We ran r2SCAN+rVV10 on Mo4Te5S3 (space group #8) and found that its density is 6.579 g/cm³, its mean distance to the nearest neighbour is 2.536 Å, its lattice constant a is 11.71 Å, its lattice constant b is 6.784 Å, its lattice constant c is 8.244 Å and its β of the conventional cell is 120.5 °.
We ran r²SCAN on VRuCo2 (space group #123) (remark: without LO-TO splitting) and found that its highest zone-center phonon frequency is 247 cm-1.
We ran MACE-MPA-0 (machine-learned potential) on Cu3AsS4 (space group #215) and found that its volume is 18.7 Å³/atom. When Cu3AsS4 (Pmn21) is measured, the volume is 18.37 Å³/atom (diffraction).
We ran r2SCAN+rVV10 on AgBi3Se5 (space group C2/m) and found that its energy above hull is 4 meV/atom, its cohesive energy is 3.09 eV/atom, its density is 7.61 g/cm³ and its formation energy with spin-orbit coupling is -0.303 eV/atom.
We ran HSE on BaBi2F8 (space group #12) and found that its calculated band gap is 5.73 eV.
When CuCl (space group Pa-3) is calculated with HSE, the calculated least direct gap is 2.18 eV and the calculated band gap with spin-orbit coupling is 2.12 eV. Measurements on CuCl (F-43m) find a band gap of 3.4 eV (direct). Measurements on CuCl (γ) find a band gap of 3.4 eV (direct).
We ran GGA-PBEsol on TiMn2Ga (space group #225) (remark: doubtful) and found that its density of states within about 0.2 eV of the Fermi level is 0.557 states/eV per atom, its mean Fermi velocity is 1.937 10⁵ m/s, its spin polarisation near the Fermi level is -84.94 % and its largest spin moment on one atom is 1.766 μB.
When Cu2CdSiTe3S (space group #8) is calculated with DD-r2SCANH with spin-orbit coupling, the excess of the least direct gap over the band gap by DD-r2SCANH is 0.03 eV.
When a F substitutional on S in arsenopyrite-type RuSbS is calculated with r2SCAN with HSE06 band edges, the unpaired electrons (charge +1) is 0.00, the unpaired electrons (charge 0) is 1 and the unpaired electrons (charge -1) is 0.00.
We ran r2SCAN with HSE06 band edges on a Ta substitutional on Hf in baddeleyite-type hafnium dioxide and found that its emission width at 300 K (hole capture at charge 0) is 0.63 eV.
When SrRu4B4 (space group #86) is calculated with r²SCAN, the resistivity times mean free path along worst axis is 21.4 ×10⁻¹⁶ Ω m².
We ran HSE on Bi2CuSnSe5 (space group Cmc21) and found that its calculated band gap is 0.00 eV.
When the (010) BaSc4OsIrIn surface (space group #63) is calculated with r2SCAN+rVV10, the surface energy is 0.30 J/m2.
When P-3m1 BaMg2Bi2(10-11) on P42/mnm SnO2(100) is calculated with r2SCAN+rVV10 with HSE06 band edges, the valence offset (film less substrate) is 3.84 eV and the conduction offset (film less substrate) is 1.56 eV.
We ran r2SCAN+U on LiLa4CoO8 (space group #65) and found that its gap slope with pressure is 10.3 meV/GPa, its calculated gap slope with log volume is -1.55 eV, its calculated least direct gap slope with log volume is -1.74 eV, its log moment slope with log volume is 0.27 and its hydrostatic bulk modulus is 151 GPa.
When Mn3WN4 (space group #31) is calculated with r²SCAN, the shear modulus is 44 GPa and the Young's modulus is 120 GPa.
When Ag diffusion via vacancies in AgMg2AlS4 (space group #121) (ion charge: 1, path: the easiest that leads in all three directions) is calculated with r2SCAN on a learned potential's paths, the migration barrier in all three directions is 2.29 eV.
When Mo2CrSi6 (space group C222) is calculated with HSE, the calculated least direct gap is 0.86 eV and the calculated band gap with spin-orbit coupling is 0.57 eV.
We ran LDA+U on SrSnZr2O6 (space group #146) and found that its calculated smallest direct gap is 3.010 eV.
When Ca2Ag4Zn3Ga (space group P-4m2) is calculated with r²SCAN, the mean Bader charge (Ca) is 1.44 e, the mean Bader charge (Ag) is -0.66 e, the mean Bader charge (Zn) is -0.06 e and the mean Bader charge (Ga) is -0.02 e.
When MnRuSn4 (space group #97) is calculated with r²SCAN, the log moment slope with log volume is 1.02 and the hydrostatic bulk modulus is 96.3 GPa.
We ran HSE on KLiMoCl6 (space group #9) and found that its calculated least direct gap is 1.57 eV.
We ran r²SCAN on CaNiIrSi2 (space group #119) and found that its quadrupole coupling size (Ni) is 10.6 MHz, its highest NQR line (Ni) is 5.30 MHz and its field gradient Vzz (Si) is -1.83 ×10²¹ V/m².
When Sc8C2N2Se3S (space group #12) (-3% biaxial strain in the (001) plane) is calculated with WC, the calculated band gap is 0.00 eV.